With GGA-PBEsol, we obtain for stannite Cu2HgSnSe4 (I-42m, No. 121) (under uniaxial strain of +0.5% in the [110] direction) a volume per atom of 24.2 Å³ per atom. Measurements on unstrained Cu2HgSnSe4 (I-42m) find a volume of 24.25 Å³/atom (diffraction).
With HSE06, we obtain for the (110) surface of NbWMo (I4mm) (11.2 Å film) (remark: doubtful: it includes the strain energy of another functional's geometry) a surface energy σ of 3.20 J m⁻².
With r²SCAN, we obtain for Ba3MgPtO6 (R-3c) (at 600 K) a phonon frequency at which cumulative κ_lat reaches 50% of the total of 55 1/cm and a phonon frequency at which cumulative κ_lat reaches 90% of the total of 163 1/cm.
Calculations on ScCoNiSn (F-43m, No. 216) with r²SCAN yield an average QTAIM charge of Sc of 1.48 e, an average QTAIM charge of Co of -0.50 e, an average QTAIM charge of Ni of -0.73 e and an average QTAIM charge of Sn of -0.25 e.
With r²SCAN+rVV10 with HSE06 band edges, we obtain for the orthorhombic calcium metaborate (001)/orthorhombic CsS(101) heterojunction a ΔE_v (CaB2O4 relative to CsS) of -3.47 eV and a ΔE_c (CaB2O4 relative to CsS) of 1.05 eV.
Calculations on HfFeSn (Cmcm, No. 63) with r²SCAN yield a Drude plasma frequency of 2.91 eV, a √⟨v_F²⟩ of 3.22 ×10⁵ m/s, a resistivity–mean free path product (ρλ) of 20.5 ×10⁻¹⁶ Ω m², a smallest principal plasma frequency of 2.03 eV, a largest intraband plasma frequency of 3.52 eV and a ρλ product along the best axis of 15.2 ×10⁻¹⁶ Ω m².
Calculations on Mn2Pd3Ge (P-3m1, No. 164) (P = 6 GPa) with r²SCAN+rVV10 yield an average DOS within approximately ±0.2 eV of the Fermi level of 0.389 states/eV per atom, a spin polarisation near the Fermi level of -9.49 % and a largest on-site spin moment of 4.107 Bohr magnetons.
Calculations on the (11-22) surface of Zr5Pb3O (P63/mcm, No. 193) (outermost layer Zr2Pb, subsurface 2 Pb) with r²SCAN yield a surface energy σ of 1.16 J m⁻².
Calculations on 6R-tantalum disulfide (R3m, No. 160) with r²SCAN+rVV10 yield an interlayer sliding barrier of 2.25 meV Å⁻² and a sliding barrier ΔE_slide (larger value if there are two inequivalent gaps) of 2.55 meV Å⁻².
With r²SCAN+rVV10 with HSE06 band edges, we obtain for the cubic strontium sulfide (100)/cubic strontium zirconate (100) heterojunction a ΔE_v (SrS relative to SrZrO3) of 1.63 eV and a ΔE_c (SrS relative to SrZrO3) of 0.200 eV.
With GGA-PBEsol, we obtain for LaZrPd2 (P4/mmm, No. 123) a calculated band-gap energy of 0.00 eV.
With HSE06, we obtain for HgCrCl2 (C2/m, No. 12) a calculated band-gap energy of 2.72 eV.
With SCAN, we obtain for Zn2Al2Se3Te2 (P-3m1, No. 164) a harmonic mean of the directional hole effective masses of 0.631 m_0.
With r²SCAN+rVV10, we obtain for the (001) surface of ordered GeSe0.25S0.75 (P-1, No. 2) (outermost layer 2 Ge, subsurface 2 S, from the bulk band edges) a VBM depth below vacuum of 4.93 eV.
With LDA, we obtain for Ni3Pd (Fmmm, No. 69) an average DOS within approximately ±0.4 eV of the Fermi level of 1.615 states/eV per atom, a spin polarisation near the Fermi level of -56.37 % and a largest on-site spin moment of 0.672 Bohr magnetons.
With r²SCAN, we obtain for FrIBrCl (R3m) an orientationally averaged electronic relative permittivity ε_r,∞ of 3.397, a long-wavelength index of refraction (isotropic average) of 1.843 and a linear birefringence (e-ray index minus o-ray index) of 0.511.
With r²SCAN, we obtain for Li2CdSiSe4 (I-42m, No. 121) a formation enthalpy of -0.97 eV/atom.
With r²SCAN, we obtain for Mo3Tc2Si3 (Ibam) a formation enthalpy of -0.39 eV/atom.
Calculations on Ni4PdCu3 (P2/c, No. 13) with r²SCAN yield a net spin moment of 0.34 μ_B/atom.
With BLYP, we obtain for BaY2O2 (I4/mmm, No. 139) a lowest ω_opt(Γ) (< 0 if imaginary) of 40.09 1/cm.
With r²SCAN, we obtain for CaMnB4 (Cmmm, No. 65) a stiffness matrix element C11 of 433 GPa, a stiffness matrix element C12 of 57.8 GPa, a stiffness matrix element C13 of 50.7 GPa, a stiffness matrix element C22 of 449 GPa, a stiffness matrix element C23 of 56.1 GPa and a stiffness matrix element C33 of 317 GPa.
Calculations on Co4PdPt4 (I4/mmm, No. 139) with r²SCAN yield a Drude plasma frequency of 5.46 eV, a √⟨v_F²⟩ of 4.63 ×10⁵ m/s, a resistivity–mean free path product (ρλ) of 9.40 ×10⁻¹⁶ Ω m², a smallest principal plasma frequency of 5.28 eV, a largest intraband plasma frequency of 5.80 eV and a ρλ product along the best axis of 7.91 ×10⁻¹⁶ Ω m².
With r²SCAN, we obtain for SmP5O14 (P21/c, No. 14) (remark: 4f levels left out) a distance to the convex hull of 0.0 meV atom⁻¹ and a theoretical density of 3.45 g cm⁻³.
Calculations on Ta3TiW2C3 (P3m1, No. 156) with r²SCAN yield a theoretical density of 13.94 g cm⁻³, a mean nearest-neighbour distance of 2.152 Å, a cell parameter a of 3.077 Å, a c-axis length of 14.45 Å and a mean Ti-site bond distance (CN = 3) of 2.137 Å.
With r²SCAN shifted to the HSE06 gap, we obtain for Eu2H3Br (P-3m1, No. 164) a refractive index at 589 nm (E ⊥ c) of 2.75 and a refractive index n in the crystallographic c direction at λ = 589 nm of 2.58.
With r²SCAN, we obtain for V2Fe3Si (P63/mmc) a calculated band-gap energy of 0.00 eV.
Calculations on Pt on the Cu site in lisiguangite (BiCuPtS3) with HSE06 yield a (+2/+1) defect level above the top of the valence band of 0.07 eV, a (+2/+1) defect level below the bottom of the conduction band of 1.21 eV, a (+1/0) defect level above the top of the valence band of 0.45 eV, a (+1/0) defect level below the bottom of the conduction band of 0.83 eV, a (0/−1) defect level above the top of the valence band of 0.73 eV and a (0/−1) defect level below the bottom of the conduction band of 0.54 eV.
With SG4, we obtain for the (010) surface of CdHg2S2Se (Cmc21, No. 36) (3.6 Å thin film) a VBM depth below vacuum of 5.36 eV.
With GGA-PBEsol, we obtain for Mg4Au3Ga (R-3m, No. 166) (remark: without LO-TO splitting) a highest phonon wavenumber at q = 0 (without LO–TO splitting) of 253 1/cm.
With r²SCAN+rVV10, we obtain for C22H36N2O8S2 (P-1, No. 2) a m_e* of 5.10 m_0.
With r²SCAN, we obtain for Na2Mn2OSe2 (I4/mmm, No. 139) a distance to the convex hull of 9 meV atom⁻¹, an atomization energy per atom of 3.75 eV/atom and a theoretical density of 4.25 g cm⁻³.
With HSE12s, we obtain for AgSbAs (P213, No. 198) (P = 1 GPa) an average DOS within approximately ±0.4 eV of the Fermi level of 0.401 states/eV per atom.